DFT results

- Cs2Rb2MoO5 (space group C2): r2SCAN volume per atom 22 Å3/atom
- Y2MgTe4 (yttrium magnesium telluride) (space group R-3m, no. 166): r2SCAN+rVV10 volume per atom 32 Å3/atom
- CoCrSi2 (cobalt chromium silicide) (space group P21, no. 4): PBE volume per atom 12 Å3/atom
- CsLiTe (cesium lithium telluride) (space group P4/nmm, no. 129): r2SCAN volume per atom 36 Å3/atom
- BiCl3 (space group P-3): HSE06+D3 volume per atom 26 Å3/atom; vs measured: BiCl3 (Pna21): volume = 27.58 Å³/atom (diffraction)
- MgZn2S3 (magnesium zinc sulfide) (space group Imm2, no. 44): r2SCAN volume per atom 21 Å3/atom
- hexagonal MgB2, ε_[0001] = -0.8%, uniaxial: r2SCAN volume per atom 9 Å3/atom; vs measured: unstrained MgB2 (P6/mmm): volume = 9.68 Å³/atom (diffraction)
- Li2CaGe2 (space group R-3m): r2SCAN+rVV10 volume per atom 20 Å3/atom
- CoTh2N3 (cobalt thorium nitride) (space group Immm, no. 71): r2SCAN volume per atom 14 Å3/atom
- Co3Si (cobalt silicide) (space group Fm-3m, no. 225), spin-unpolarized: r2SCAN volume per atom 10 Å3/atom
- NaBaN (sodium barium nitride) (space group P4/nmm, no. 129): r2SCAN volume per atom 19 Å3/atom
- Rb2AgMnCl6 (rubidium silver manganese chloride) (space group Fm-3m, no. 225): r2SCAN+U+rVV10 volume per atom 25 Å3/atom
- rock-salt NaCl (space group Fm-3m), at 8 GPa: SCAN volume per atom 18 Å3/atom; vs measured: NaCl (Fm-3m) at ambient pressure: volume = 22.43 Å³/atom (diffraction)
- GdHf3H8 (space group Pm-3m): r2SCAN volume per atom 9 Å3/atom
- B1 Ga1 P3 Sb1 (space group P3m1, no. 156): PBEsol volume per atom 19 Å3/atom
- B2 RuGa, pressure: 4.5 GPa: LDA volume per atom 13 Å3/atom; vs measured: RuGa (Pm-3m) at ambient pressure: volume = 13.64 Å³/atom (diffraction)
- K2MoCl6 (space group Fm-3m): r2SCAN+U volume per atom 27 Å3/atom; vs measured: volume = 26.55 Å³/atom (diffraction)
- A15 Ti3Pt: PBEsol volume per atom 15 Å3/atom; vs measured: volume = 15.91 Å³/atom (diffraction)
- β-cristobalite SiO2 (space group I-42d, no. 122), biaxially strained by -3% in the (110) plane: non-SCC DFTB (tight binding) volume per atom 13 Å3/atom; vs measured: unstrained SiO2 (P3221): volume = 13.03 Å³/atom (diffraction)
- AgSb (silver antimonide) (space group P-6m2, no. 187): PBE+D3 volume per atom 23 Å3/atom
- rock-salt NaBr (space group Fm-3m, no. 225): PBEsol volume per atom 26 Å3/atom; vs measured: volume = 26.64 Å³/atom (diffraction)
- HfTa5SnSb (hafnium tantalum tin antimonide) (space group Pmm2, no. 25): r2SCAN volume per atom 19 Å3/atom
- FeAlO3 (iron aluminum oxide) (space group R3c, no. 161): r2SCAN+U volume per atom 9 Å3/atom; vs measured: FeAlO3 (Pna21): volume = 9.85 Å³/atom (298 K, diffraction)
- Li4AgO3 (lithium silver oxide) (space group P-4m2, no. 115): r2SCAN volume per atom 10 Å3/atom